Computed values

Formula  Space group  experiment  Theory  Remark  Result
SmYGeI$_2$  P3m1  -  r2SCAN+rVV10  4f levels left out  E$_{exf}$ 13.6 meV/Å^2; exfoliation energy E$_{exf}$ 42 meV atom⁻¹; exfoliation energy for a more favorable stacking order 13.9 meV/Å^2; work function difference ΔΦ between the two faces of the monolayer 0.15 eV
α-AgGaO2  R-3m  AgGaO2 (Pna21): volume = 13.59 Å³/atom (293 K, diffraction)  vdW-DF2  -  volume 13.3 Å^3/atom
NaLiCoCl$_4$  C2  -  r2SCAN+U+rVV10  -  size of the Li NMR quadrupolar coupling C$_Q$ 0.111 MHz; highest NQR transition frequency for Li 0.056 MHz; electric field gradient V$_{zz}$ at Co 6.18 ×10²¹ V/m²; electric field gradient asymmetry η at the cobalt nucleus 0.60; size of the Co NMR quadrupolar coupling C$_Q$ 62.8 MHz; highest NQR transition frequency for Co 12.9 MHz
MgZn$_4$O$_5$  P3m1  -  r²SCAN  -  max. principal κ$_L$ (300 K, BTE, r2SCAN) 35.78 W/m·K